Cd4TeSe2S (I-42m), holes by r2SCAN with spin–orbit coupling (remark: The undoped crystal's own electrons and holes change the coefficient by 10 μV/K or more up to 10¹⁸ per cm³ at 900 K, and the second set's often at heavier doping and lower temperature too. Those values hang on the gap, and on giving electrons and holes the same relaxation time. r2SCAN usually makes a gap too narrow. HSE06 gives these bands a gap of 1.43 eV) -> 900 K Seebeck coefficient when doped to 1e+18 carriers per cubic centimeter 658 μV K⁻¹, 900 K Seebeck coefficient when doped to 1e+19 carriers per cubic centimeter 481 μV K⁻¹, 900 K Seebeck coefficient when doped to 1e+20 carriers per cubic centimeter 289 μV K⁻¹, 900 K Seebeck coefficient when doped to 1e+21 carriers per cubic centimeter 128 μV K⁻¹
delafossite cuprous aluminate (R-3m) by AM05 -> atomic volume 9.9 Å^3/atom [lab value: volume = 10.04 Å³/atom (diffraction)]
Ba2Cu(PO4)2 (C2/m) by r2SCAN+U -> zz component of the Ba electric-field-gradient tensor in its principal axis system -5.58 ×10²¹ V/m², barium electric field gradient (EFG) asymmetry parameter 0.47, Ba quadrupolar coupling constant CQ (absolute value) 31.8 MHz, Ba NQR frequency ν_NQR (highest line) 16.5 MHz, zz component of the Cu electric-field-gradient tensor in its principal axis system -8.80 ×10²¹ V/m², copper electric field gradient (EFG) asymmetry parameter 0.06
LaCoS (F-43m) by DFT-r2SCAN -> theoretical energy gap 0.64 eV
Mg6PdIn5 (Cmmm) by DFT-r2SCAN -> formation enthalpy -0.22 eV/atom
ScMnGa (Imma) by DFT-r2SCAN -> net magnetic moment μ 0.00 μB/atom
Si2H6S (Pbcn) by DFT-HSE06 -> theoretical direct band gap 5.61 eV, theoretical band-gap energy (incl. SOC) 5.61 eV
MgTiSiO5 (Cc) by DFT-r2SCAN (remark: without LO-TO splitting) -> highest-frequency Γ mode without LO–TO splitting 1009 cm-1
NaMgPdAgSb2 (R3m) by r2SCAN+rVV10 -> modulus of rigidity (G) 24 GPa, Young modulus 63 GPa
Ag4Hg3Sn2Se9 (P1) by r2SCAN+rVV10 -> energy above the ground-state hull 28 meV per atom, cohesive energy Ec 2.81 eV/atom, theoretical density 6.79 g/cm^3, DFT+SOC formation energy -0.248 eV/atom
WO3 (Pbcn), -1% uniaxial strain along [100] by DFT-r2SCAN -> strain energy -0.153 meV per atom, stress along the uniaxial loading direction (positive for tension) 0.318 GPa
YNi2Ga3 (P6/mmm) by DFT-r2SCAN -> absorptive part of the interband relative permittivity at 3 eV 14, absorptive part of the interband relative permittivity at 5 eV 8.3
MgIr3 (Imm2) by SCAN -> atomic volume 13.8 Å^3/atom
K2AgF4 (P21/c) by DFT-r2SCAN -> average second-order on-site IFC of K atoms 51 N/m, average second-order on-site IFC of Ag atoms 223 N/m, average second-order on-site IFC of F atoms 74 N/m
SiBaLaON glass (24 at.% Si, 8.7 at.% Ba, 8.7 at.% La, 36.3 at.% O and 22.3 at.% N) by r2SCAN+rVV10 (remark: a learned potential made the glass) -> density (d) 4.430 g/cm^3, Young modulus 88.995 GPa, mean number of nearest neighbours around a cation 5.412, mean bond length ⟨d⟩ 2.276 Å, formation energy per atom (E_form) -2.499 eV/atom
BaHfS3 (Pnma) by DFT-r2SCAN -> conduction-band effective mass along b 0.31 m_e, electron mass parallel to the a-axis 0.91 m_e, effective electron mass in the c direction 1.3 m_e